{"formula": "monoclinic CsIn₄AlTe₈", "sg": "C2/m", "xc": "r2SCAN+rVV10", "magnetic moment [μB/atom]": 0.0}
{"formula": "triclinic P₁₄Se₆", "sg": "P1", "xc": "r2SCAN+D4", "lattice energy [kJ/mol]": 212.2}
{"formula": "trigonal Sb₂O₃ (antimony trioxide)", "sg": "P3₂21", "xc": "DFT-PBE", "density [g/cm³]": 5.56, "energy above competing phases [meV/atom]": 198, "cohesive energy [eV/atom]": 4.04, "experiment": "Sb2O3 (phase not stated): density = 5.75 g/cm³ (specific gravity of pigment), cohesive energy = 4.0547 eV per atom (0 K)"}
{"formula": "hexagonal Zr₂FeOs₃", "sg": "P6₃/mmc", "xc": "DFT-PBE", "largest atomic moment [μB]": 1.74, "magnetisation [T]": 0.00, "size of the spin polarisation at Fermi level [%]": 0.0, "lead of parallel spins over the best other order [meV per magnetic atom]": -13}
{"formula": "hexagonal Be (beryllium)", "sg": "P6₃/mmc", "xc": "PET-OMat-S (machine-learned potential)", "volume [Å³/atom]": 8, "experiment": "volume = 8.11 Å³/atom (diffraction)"}
{"formula": "tetragonal Ba₃Zr₂Se₃S₄", "sg": "I4/mmm", "xc": "r2SCAN+rVV10", "lowest optical vibration [cm⁻¹]": 34, "highest vibration at Γ, with the longitudinal shift [cm⁻¹]": 423}
{"formula": "Ca2AuSb", "sg": "Pnma", "xc": "r2SCAN+rVV10", "density [g/cm³]": 5.96, "energy above competing phases [meV/atom]": 41, "cohesive energy [eV/atom]": 3.76, "states at Fermi level [per eV per atom]": 0.29}
{"formula": "CuNi2Pd3Te4", "sg": "Cm", "case": "no spin", "xc": "DFT-r2SCAN", "bulk modulus [GPa]": 95}
{"formula": "Ti", "sg": "P6/mmm", "case": "at 6 GPa", "xc": "DFT-PBEsol", "bulk modulus [GPa]": 140, "experiment": "Ti (ω, P6/mmm) at ambient pressure: bulk modulus = 138 GPa"}
{"formula": "WTe2", "sg": "R-3m", "case": "compare: structure", "xc": "RPBE", "volume in RPBE [Å³ per atom]": 35.74, "formation energy in RPBE [eV per atom]": -0.062, "experiment": "WTe2 (Pmn21): formation enthalpy = -38 kJ/mol (single crystal, 298.15 K, fluorine combustion calorimetry)"}
{"formula": "delafossite copper aluminum oxide", "sg": "R3̄m", "case": "pressurized to 8 GPa", "xc": "DFT-PBEsol", "lowest optical phonon at the zone centre (negative if imaginary) [cm⁻¹]": 148.3, "mean electronic relative permittivity": 5.763, "mean lattice thermal conductivity at 300 K [W/(m K)]": 79.04, "lattice thermal conductivity across the c axis at 300 K [W/(m K)]": 75.60, "lattice thermal conductivity along the c axis at 300 K [W/(m K)]": 85.92, "mean lattice thermal conductivity at 300 K with a single isotope of each element [W/(m K)]": 80.35, "experiment": "CuAlO2 (R-3m) at ambient pressure: electronic permittivity = 5.1 (single crystal, in the basal plane, fit to refractive-index dispersion from interference fringes); CuAlO2 (delafossite, R-3m) at ambient pressure: thermal conductivity = 3.5 W/(m K) (298 K), thermal conductivity = 3.5 W/(m K) (298 K, bulk material)"}
{"formula": "cubic Li₃Ge", "sg": "Fm3̄m", "xc": "DFT-r2SCAN", "formation energy [eV/atom]": -0.3}
{"formula": "orthorhombic LaGaO₃ (lanthanum gallate)", "sg": "Imma", "case": "uniaxial strain ∥ [001]: +1.5%, transverse dimensions constant", "xc": "DFT-HSE06", "calculated smallest direct gap [eV]": 4.808, "experiment": "unstrained LaGaO3 (Pnma): band gap = 4.4 eV"}
{"formula": "LuMoO4(OH)", "sg": "P21/c", "xc": "DFT-r2SCAN", "calculated least direct gap [eV]": 3.78}
{"formula": "TaVC2", "sg": "R3m", "xc": "DFT-PBEsol", "formation energy [eV/atom]": 0.0}
{"formula": "rock-salt lanthanum monoselenide", "xc": "DFT-PBE", "density [g/cm³]": 6.363, "mean distance to the nearest neighbour [Å]": 3.052, "lattice constant a [Å]": 6.104, "mean distance from the Se site to its 6 nearest neighbours [Å]": 3.052, "experiment": "a = 6.063 Å (X-ray diffraction)"}
{"formula": "TiCuAu", "sg": "Imm2", "xc": "DFT-r2SCAN", "largest atomic moment [μB]": 0.57, "magnetisation [T]": 0.00, "size of the spin polarisation at Fermi level [%]": 0.0, "lead of parallel spins over the best other order [meV per magnetic atom]": -15}
{"formula": "hexagonal RhTeCl", "sg": "P6₃/mmc", "xc": "r2SCAN, of the electrons alone, at long wavelengths", "refractive index": 3.002, "birefringence": 1.163}
{"formula": "orthorhombic Sc₇Zr₂Cl₁₁", "sg": "Amm2", "xc": "DFT-r2SCAN", "largest atomic moment [μB]": 0.28, "magnetisation [T]": 0.02, "size of the spin polarisation at Fermi level [%]": 69, "lead of parallel spins over the best other order [meV per magnetic atom]": -1}
{"formula": "rhombohedral NaCo₄S₅", "sg": "R3̄m", "xc": "DFT-r2SCAN", "largest atomic moment [μB]": 2.06, "magnetisation [T]": 0.00, "size of the spin polarisation at Fermi level [%]": 0.0}
{"formula": "tetragonal TaNbS", "sg": "P4/nmm", "xc": "r2SCAN, from the Fermi surface", "mean plasma frequency [eV]": 3.23}
{"formula": "cubic Na (sodium)", "sg": "Im3̄m", "case": "[110]–[001] shear strain: +4.5%", "xc": "RPBE", "density of states within about 0.2 eV of the Fermi level [states/eV per atom]": 0.448, "mean Fermi velocity [10⁵ m/s]": 11.20, "Drude plasma energy (mean over directions) [eV]": 6.052, "resistivity times mean free path, ρλ (mean over directions) [10⁻¹⁶ Ω m²]": 14.46, "energy relative to the unstrained cell [meV/atom]": 1.389, "shear stress [GPa]": 0.253, "experiment": "unstrained Na (bcc, Im-3m): plasma energy = 5.71 eV (optical)"}
{"formula": "orthorhombic Ta₄Cu₃Be₂Al₃", "sg": "Amm2", "xc": "DFT-PBE", "formation energy [eV/atom]": -0.2}
{"formula": "trigonal La₂Te₂S", "sg": "P3̄m1", "xc": "DFT-PBEsol", "volume [Å³/atom]": 34}
{"formula": "tetragonal B₂NAs", "sg": "P4̄m2", "xc": "DFT-r2SCAN", "formation energy [eV/atom]": 0.0}
{"formula": "orthorhombic CaSnTi₂O₆", "sg": "Pmm2", "xc": "DFT-PBE", "remark": "doubtful", "hole mass (harmonic mean over directions) [m_e]": 1.371}
{"formula": "K2MoBr6", "sg": "I4/m", "xc": "r2SCAN+U", "largest atomic moment [μB]": 1.64, "magnetisation [T]": 0.00, "lead of parallel spins over the best other order [meV per magnetic atom]": -2}
{"formula": "rhombohedral KZn₄Sb₃O₁₂", "sg": "R3", "xc": "DFT-PBE", "volume [Å³/atom]": 13, "experiment": "volume = 12.44 Å³/atom (293 K, diffraction)"}
{"formula": "cubic Na₄ClF₃", "sg": "Pm3̄m", "xc": "DFT-PBEsol", "density [g/cm³]": 2.463, "mean distance to the nearest neighbour [Å]": 2.495, "lattice constant a [Å]": 4.991, "mean distance from Cl to its 6 nearest neighbours [Å]": 2.495, "mean distance from F to its 6 nearest neighbours [Å]": 2.495}
{"formula": "trigonal CrMnFe₂", "sg": "P3̄m1", "case": "non-spin-polarized", "xc": "DFT-PBE", "shear modulus [GPa]": 125, "Young's modulus [GPa]": 327}
{"formula": "tetragonal ordered BaMn₂As₀.₅P₁.₅", "sg": "P4mm", "xc": "DFT-r2SCAN", "magnetic moment [μB/atom]": 0.0}
{"formula": "orthorhombic LiCaH₃", "sg": "Pnma", "case": "element: H, temperature: 600, vacancies: 2", "xc": "PET-MAD corrected by r2SCAN, by classical dynamics", "log10 of H's tracer diffusion coefficient (or its upper limit) at 600 K with 2% of its sites empty, in dynamics under a potential corrected by DFT [cm²/s]": -5.53, "log ionic conductivity of H (or its upper limit) at 600 K with 2% of its sites empty [log₁₀ of S/cm]": -0.19, "activation energy of H's diffusion with 2% of its sites empty, in dynamics under a potential corrected by DFT [eV]": 0.22}